DFT results

* Lu6TeSSe (Cm, No. 8): PET-OMat-S (machine-learned potential) (remark: without LO-TO splitting) highest-frequency Γ mode without LO–TO splitting 255 cm⁻¹
* Li2Ca9PbNi4Si8O32 (P1, No. 1): r2SCAN meta-GGA (remark: the magnetic order is undecided) maximum magnetic moment on an individual atom 1.66 μB, magnetisation μ_0M 0.07 T, energy by which FM order is favored over the best competing order -1 meV per magnetic atom
* Sn4TiS4Se6 (P3m1, No. 156), +2.25% biaxial strain in (0001), no Poisson relaxation: r²SCAN+D3(BJ) lowest zone-centre optic mode frequency (negative when imaginary) 11.13 cm⁻¹
* Tl2U2HfSe6 (C2/m): r²SCAN+rVV10 distance to the convex hull 44 meV/atom, cohesive energy 4.87 eV per atom, crystallographic density D_x 7.65 g cm⁻³, formation enthalpy with spin-orbit coupling -1.221 eV per atom
* MnFe2Al2 (I4mm, No. 107): r2SCAN meta-GGA heat of formation -0.17 eV per atom
* Ti3NiPd2Ge2Si (Amm2, No. 38): r2SCAN meta-GGA volume per atom 14.6 A^3/atom
* Hf4Bi3Te (Pmmn, No. 59): r²SCAN+rVV10 crystallographic density D_x 11.85 g cm⁻³, formation energy ΔE_cp relative to the most competing phases -3 meV/atom, cohesive energy 5.03 eV per atom, N(E_F) 0.41 per eV per atom
* ordered Mg0.25Zn0.75O (I4/mmm, No. 139): GGA-PBEsol calculated min. direct gap 2.570 eV; vs measured: Mg0.25Zn0.75O (alloy, P63mc): band gap 3.83 eV (film, optical absorption)
* AgMgCl4 (P2_1/c, No. 14): r²SCAN+rVV10 Mg–Cl nearest-neighbor distance 2.47 angstrom, Ag–Cl nearest-neighbor distance 2.48 angstrom
* ZrMoP (Pnma, No. 62): r2SCAN meta-GGA D(E_F) 0.74 per eV per atom
* TlCeMgCl6 (P-31c, No. 163): r²SCAN+U magnetisation μ_0M 0.041 T
* Ga3O3(PO4) (R3m, No. 160), Zn substitutional on Ga (ZnGa): r²SCAN with HSE06 band edges (remark: further charges may be stable) emission FWHM at room temperature for electron capture in charge state 0 0.73 eV
* Zn3P2S8 (P-4n2), interstitial H, in the growth that favours it most: r²SCAN with HSE06 band edges ΔE_f(q = +1) with the Fermi energy at the VBM -0.25 eV, ΔE_f(q = 0) with the Fermi energy at the VBM 1.91 eV, ΔE_f(q = -1) with the Fermi energy at the VBM 3.67 eV
* MgBe2H6 (P2_1, No. 4): HSE06 hybrid DFT calculated bandgap energy 5.82 eV
* Hf4CN (I4_1md, No. 109): Meep, on r²SCAN wire-grid extinction ratio (ER) at λ = 365 nm 21.6 dB, optical transmission through the wire-grid polarizer (WGP) at 365 nm 67 %
* Sr5Ge2N6 (C2/c, No. 15), CB electrons: r²SCAN+SOC maximum PF/τ at room temperature 2.2 ×10¹⁰ W/(m K² s), maximum PF/τ at 600 K 6.1 ×10¹⁰ W/(m K² s), maximum PF/τ at 900 K 10 ×10¹⁰ W/(m K² s)
* Sc3IrIn2 (Cmmm, No. 65): r2SCAN meta-GGA wavelength of the reflectance dip 440 nm, reflectivity at the dip 47 %
* BaAl2Ge2 (Pnma): r2SCAN meta-GGA (remark: metallic, and in good metals electrons carry most of the heat) K/μ 1.50, longitudinal acoustic velocity 4.87 km/s, v_t 2.89 km/s, v_m 3.20 km/s, θ_D 330 K, minimum lattice thermal conductivity 0.71 W/(m·K)
* ZrNi on a 6H-SiC(000-1) substrate: r2SCAN meta-GGA γ_int 1.21 J/m^2
* C18H17ClN2O2 (P-1, No. 2): r²SCAN+rVV10 distance to the convex hull 272 meV/atom, cohesive energy 4.96 eV per atom, crystallographic density D_x 1.47 g cm⁻³
* ZrV6Ge6 (P6/mmm, No. 191): r2SCAN meta-GGA ⟨q_Bader⟩(Zr) 1.51 e, ⟨q_Bader⟩(V) 0.68 e, ⟨q_Bader⟩(Ge) -0.93 e
* Tc(10-10) [P6_3/mmc]/SnTe(100) [Fm-3m] interface: r²SCAN+rVV10 closest atomic contact across the interface 2.67 angstrom, interface dipole Δ 0.30 eV
* ZrRuSi (P-62m, No. 189): r2SCAN meta-GGA Ru–Si nearest-neighbor distance 2.47 angstrom, Zr–Si nearest-neighbor distance 2.73 angstrom
* Sb2S3 (P2_1/c, No. 14), for T = 600 K: r²SCAN+rVV10 phonon thermal conductivity 0.94 W/(m·K), isotope-pure lattice thermal conductivity (LTC) 0.95 W/(m·K), phonon thermal conductivity for a grain size of 100 nm 0.81 W/(m·K), lattice thermal diffusivity 0.60 mm²/s, constant-volume heat capacity 1.56 MJ/(m³ K), C_v-weighted anharmonic phonon linewidth as % of frequency 4.2